IrO₂ (iridium dioxide) in P4₂/mnm, Sb-on-Ir substitution, site fraction 1/8 by GGA-PBEsol => cell parameter a 4.518 Å, lattice constant c 3.172 Å, mean distance between the dopant and its 6 nearest neighbours 2.007 Å, volumetric strain based on volume per atom 1.716 %
MgO in Fm-3m, at 6 GPa by GGA-PBEsol => cell parameter a 4.167 Å, ρ_calc 3.700 g/cm^3, nearest-neighbor distance averaged over all atoms 2.083 Å, shortest bond length from Mg to its first coordination sphere 2.083 Å, longest Mg–X distance (X = first-shell neighbor) 2.083 Å, ΔV/V -3.480 % [expt.: MgO (Fm-3m) at ambient pressure: a = 4.213 Å (bulk); MgO (periclase, Fm-3m) at ambient pressure: density = 3.58 g/cm³ (298 K)]
chalcopyrite AgAlSe2 in I-42d by GGA-PBE => cell parameter a 6.028 Å, lattice constant c 11.12 Å, ρ_calc 4.811 g/cm^3, nearest-neighbor distance averaged over all atoms 2.488 Å, shortest nearest-neighbor distance 2.425 Å [expt.: a = 5.968 Å, density = 5.07 g/cm³ (chalcopyrite, X-ray)]
Mg2Si in Fm-3m, +3% uniaxial strain along [111] by GGA-PBEsol => cell parameter a 6.367 Å, ρ_calc 1.975 g/cm^3, nearest-neighbor distance averaged over all atoms 2.738 Å, shortest bond length from Mg to its first coordination sphere 2.738 Å, longest Mg–X distance (X = first-shell neighbor) 2.813 Å, average strain perpendicular to the loading direction -0.502 % [expt.: unstrained Mg2Si (Fm-3m): density = 1.99 g/cm³ (300 K); unstrained Mg2Si (fluorite, Fm-3m): a = 6.39 Å (X-ray powder diffraction)]
ordered Pt₂Ge₁.₅Si₁.₅ in P-6m2 by GGA-PBE => cell parameter a 4.021 Å, lattice constant c 12.37 Å, ρ_calc 10.38 g/cm^3, nearest-neighbor distance averaged over all atoms 2.527 Å
θ-TaN in P-6m2, +3% uniaxial strain along [0001] by r²SCAN => cell parameter a 2.922 Å, lattice constant c 2.971 Å, ρ_calc 14.73 g/cm^3, nearest-neighbor distance averaged over all atoms 2.248 Å, shortest bond length from Ta to its first coordination sphere 2.248 Å, longest Ta–X distance (X = first-shell neighbor) 2.248 Å [expt.: TaN (WC type, P-6m2): a = 2.933, c = 2.864 Å (formed under pressure); unstrained TaN (phase not stated): density = 13.7 g/cm³]
zinc-blende CdTe in F-43m, Sb substituting for Te, 1 in 16 by GGA-PBE => cell parameter a 6.589 Å, mean distance between the dopant and its 4 nearest neighbours 2.778 Å, volumetric strain based on volume per atom -0.238 %
CaC2-type barium peroxide by GGA-PBEsol => cell parameter a 3.773 Å, lattice constant c 6.752 Å, ρ_calc 5.849 g/cm^3, nearest-neighbor distance averaged over all atoms 1.864 Å, longest Ba–X distance (X = first-shell neighbor) 2.769 Å [expt.: a = 3.806, c = 6.841 Å (C11), density = 5.43 g/cm³ (tetragonal)]
CsICl₂ (caesium dichloroiodide) in R-3m by r²SCAN => cell parameter a 6.341 Å, lattice constant c 12.44 Å, ρ_calc 3.802 g/cm^3, nearest-neighbor distance averaged over all atoms 2.833 Å [expt.: a = 6.33, c = 12.21 Å (F5_1), density = 3.86 g/cm³]
ordered Sn₀.₅Ge₀.₂₅Si₀.₂₅ in P-4m2, +3% strain applied along the [001] axis by r²SCAN => cell parameter a 4.258 Å, lattice constant c 6.242 Å, ρ_calc 4.961 g/cm^3, nearest-neighbor distance averaged over all atoms 2.632 Å, shortest bond length from Ge to its first coordination sphere 2.655 Å, longest Ge–X distance (X = first-shell neighbor) 2.655 Å
Br₃CsCu₂ in Cmcm by r²SCAN => cell parameter a 9.674 Å, b 12.63 Å, lattice constant c 5.771 Å, ρ_calc 4.708 g/cm^3, nearest-neighbor distance averaged over all atoms 2.670 Å, shortest bond length from Cs to its first coordination sphere 3.674 Å [expt.: a = 9.871, b = 12.348, c = 5.813 Å (diffraction, on the paper's own axes)]
MoSeTe, isolated sheet, bilayer, 180° twist, Te on top of Se by PBE+D3(BJ) => cell parameter a 3.389 Å, nearest-neighbor distance averaged over all atoms 2.599 Å, distance between the outermost atomic planes 10.76 Å, vertical separation of the two layer centers 7.256 Å